{"formula": "BaB2O4 (R3c, hexagonal axes, 126 atoms per cell, 293 K, diffraction)", "source": "measured", "unit cell volume [Å³]": 1730}
{"formula": "Mg3Al2(SiO4)3 (garnet, Ia-3d, Z = 8)", "source": "measured", "unit cell volume [Å³]": 1497}
{"formula": "C10H28Cl4P4Si (P-1, 47 atoms per cell, 100 K, diffraction)", "source": "measured", "unit cell volume [Å³]": 519.9}
{"formula": "Sc4Mn4Si7 (Zr4Co4Ge7 type, I4/mmm, Z = 4, X-ray diffraction)", "source": "measured", "unit cell volume [Å³]": 891.5}
{"formula": "LaOs2 (C15, Fd-3m, 24 atoms per cell)", "source": "measured", "unit cell volume [Å³]": 463.1}
{"formula": "Lu2Sn2O7 (pyrochlore, Fd-3m, Z = 8)", "source": "measured", "unit cell volume [Å³]": 1091}
{"formula": "ZnAs (Pbca, Z = 8, X-ray diffraction)", "source": "measured", "unit cell volume [Å³]": 312.4}
{"formula": "Te4Ti5 (Te4Ti5 type, I4/m, Z = 2)", "source": "measured", "unit cell volume [Å³]": 389.2}
{"formula": "Lu2Pd2Pb (P4/mbm, Z = 2, diffraction)", "source": "measured", "unit cell volume [Å³]": 210.7}
{"formula": "Cu2ZnSnSe4 (stannite, I-42m, 16 atoms per cell, 300 K)", "source": "measured", "unit cell volume [Å³]": 366.9}
{"formula": "NaCa4Si8H16O28F (Pnnm, 116 atoms per cell, diffraction)", "source": "measured", "unit cell volume [Å³]": 1245}
{"formula": "ScRh (Pm-3m, Z = 1, diffraction)", "source": "measured", "unit cell volume [Å³]": 32.89}
{"formula": "ZnS (15R, R3m, hexagonal axes, 30 atoms per cell)", "source": "measured", "unit cell volume [Å³]": 595}
{"formula": "Zn2P3S9 (C2/m, 56 atoms per cell, diffraction)", "source": "measured", "unit cell volume [Å³]": 1267}
{"formula": "Na2MnCrF7 (trigonal weberite, P3121, 66 atoms per cell)", "source": "measured", "unit cell volume [Å³]": 880.5}
{"formula": "C8H16Au2MnN8O8 (P-1, 43 atoms per cell, 293 K, diffraction)", "source": "measured", "unit cell volume [Å³]": 554.3}